Computed values

compound & symmetry & system & theory & remark & result \\
\hline
Cu2S & P4_32_12, no. 96 & magnesium atom occupying a copper lattice site & HSE06 & - & (+/0) donor level above the valence band 1.72 eV; (+/0) donor level below the conduction band 0.02 eV \\
HfZrTiNi2Pd2As4 & Pm, no. 6 & - & r2SCAN & metallic, and in good metals electrons carry most of the heat & K/G 2.16; longitudinal sound velocity vL 5.14 km/s; vt 2.75 km/s; average sound velocity 3.07 km/s; Debye characteristic temperature 359 K; amorphous limit of the lattice thermal conductivity 0.91 W/m-K \\
Li8TaNb7O24 & R3, no. 146 & holes & r²SCAN with spin–orbit coupling & - & thermopower at 600 K for a doping level of 1e+18 cm⁻³ 859 μV/K; thermopower at 600 K for a doping level of 1e+19 cm⁻³ 661 μV/K; thermopower at 600 K for a doping level of 1e+20 cm⁻³ 463 μV/K; thermopower at 600 K for a doping level of 1e+21 cm⁻³ 272 μV/K \\
HfZrPtS6 & Cm, no. 8 & - & r2SCAN & doubtful: it includes the strain energy of another functional's geometry & formation energy from the elements -1.31 eV/atom \\
CaV4O6 & P2_1/m, no. 11 & - & r²SCAN+U & - & electron effective mass mn* (density of states) 4.2 m₀; effective density of states at the conduction band edge at 300 K 2.2e+20 cm^-3; CB1–CB2 separation within the CBM spin channel 0.00 eV; effective mass of a hole (m*h) 4.7 m₀; hole DOS mass mdh 7.2 m₀; effective density of states in the valence band at 300 K 4.9e+20 cm^-3 \\
SrLa2Zn2Ga2 & R-3m, no. 166 & - & r2SCAN & - & Vzz at the Sr nucleus -2.34 ×10²¹ V/m²; EFG asymmetry (Sr) 0.00; magnitude of e²qQ/h at the Sr site 17.3 MHz; highest ν_NQR(Sr) 2.88 MHz; Vzz at the La nucleus 2.54 ×10²¹ V/m²; EFG asymmetry (La) 0.00 \\
cubic Laves phase PrOs2 & - & 189Os Mössbauer resonance & r2SCAN & - & isomer shift δ at the Os site referred to the iridium-189 source -1.36 mm/s \\
CsAs4F13 & I-4, no. 82 & - & r2SCAN & - & n(Cs 5p) per atom summed over filled states 6.0; occupied Cs 5p band center relative to the valence band maximum -4.87 eV; n(As 4s) per atom summed over filled states 1.6; occupied As 4s band center relative to the valence band maximum -5.98 eV; n(As 4p) per atom summed over filled states 1.3; occupied As 4p band center relative to the valence band maximum -3.71 eV \\
ZnAl2SiN4 & I-42m, no. 121 & - & r2SCAN & - & modulus of rigidity (G) 130 GPa; Young's modulus E 325 GPa \\
CrZrTaC3 & Imm2, no. 44 & - & rVV10 & doubtful: it includes the strain energy of another functional's geometry & formation energy from the elements -0.35 eV/atom \\
Hf2MoIn & P4/mmm, no. 123 & - & r2SCAN & metallic, and in good metals electrons carry most of the heat & κe (Wiedemann–Franz, 300 K) 24 W/m-K; K/G 2.18; longitudinal sound velocity vL 4.25 km/s; vt 2.27 km/s; average sound velocity 2.53 km/s; Debye characteristic temperature 278 K; amorphous limit of the lattice thermal conductivity 0.66 W/m-K \\
SnPd7Te8 & P3m1, no. 156 & close pair & rev-vdW-DF2 & doubtful: it includes the strain energy of another functional's geometry & energy of the pair relative to the two isolated defects -0.194 eV \\
BaGe6N8 & Imm2, no. 44 & holes & r²SCAN with spin–orbit coupling & - & thermopower at 600 K for a doping level of 1e+18 cm⁻³ 759 μV/K; thermopower at 600 K for a doping level of 1e+19 cm⁻³ 560 μV/K; thermopower at 600 K for a doping level of 1e+20 cm⁻³ 363 μV/K; thermopower at 600 K for a doping level of 1e+21 cm⁻³ 169 μV/K \\
CeAg3Br8 & R-3m & - & HSE06 & - & computed band gap in one spin channel 1.60 eV \\
Be2Ge2AsP3 & C2, no. 5 & holes & r²SCAN with spin–orbit coupling & The undoped crystal's own electrons and holes change the coefficient by 10 μV/K or more up to 10¹⁸ per cm³ at 900 K, and the second set's often at heavier doping and lower temperature too. Those values hang on the gap, and on giving electrons and holes the same relaxation time. r2SCAN usually makes a gap too narrow. HSE06 gives these bands a gap of 1.44 eV & thermopower at 900 K for a doping level of 1e+18 cm⁻³ 623 μV/K; thermopower at 900 K for a doping level of 1e+19 cm⁻³ 451 μV/K; thermopower at 900 K for a doping level of 1e+20 cm⁻³ 263 μV/K; thermopower at 900 K for a doping level of 1e+21 cm⁻³ 106 μV/K \\
KLiBaCaH6 & F-43m & - & an estimate of Ce³⁺'s light (PBEsol ΔSCF and a learned potential's force constants) & in a strongly distorted host & estimated ΔE_Stokes(Ce³⁺) 0.66 eV; estimated bandwidth of each component of the Ce³⁺ emission doublet at 300 K 413 meV \\